First-principles data

With r2SCAN+U, we obtain for BaMnIrO6 (P312) (at 600 K) a median free path (heat carriers) of 9.8 nm, a median speed (heat carriers) of 2.3 km/s and a median lifetime (heat carriers) of 4.5 ps.
When AgNCO (P21/m) is measured, the volume is 14.89 Å³/atom (diffraction). Calculations on AgNCO (P21/m) with PET-MAD-S 1.6+D3(BJ) (machine-learned potential) yield a volume of 14 Å³ per atom.
Calculations on LaRuAsF (P4/nmm) with r2SCAN yield a permittivity at 633 nm (ε1) of 11 and a permittivity at 633 nm (ε2) of 18.
With r2SCAN, we obtain for the (110) surface of Mo2RuB2 (Pnnm) (top layer Ru, then Mo) a surface energy of 3.0 J/m².
With r2SCAN, we obtain for ordered Sr0.5Ca0.5Ag (Amm2) a bulk modulus of 34 GPa.
Calculations on the (110) surface of CuHg2AlTe4 (Pmn21) (ending in Al over Te, from the bulk band edges) with HSE06 yield a surface electron affinity of 4.2 eV.
With r2SCAN, we obtain for La2Co2Br (P-6m2) an electrons per atom (filled shells, La 5d) of 2.2, a band centre from the Fermi level (filled shells, La 5d) of -2.23 eV, an electrons per atom (filled shells, La 4f) of 0.2, a band centre from the Fermi level (filled shells, La 4f) of -2.03 eV, an electrons per atom (filled shells, Co 3d) of 7.7 and a band centre from the Fermi level (filled shells, Co 3d) of -2.62 eV.
Calculations on VRhSb (F-43m) (at 2.5 GPa) with r2SCAN yield a volume of 18 Å³ per atom.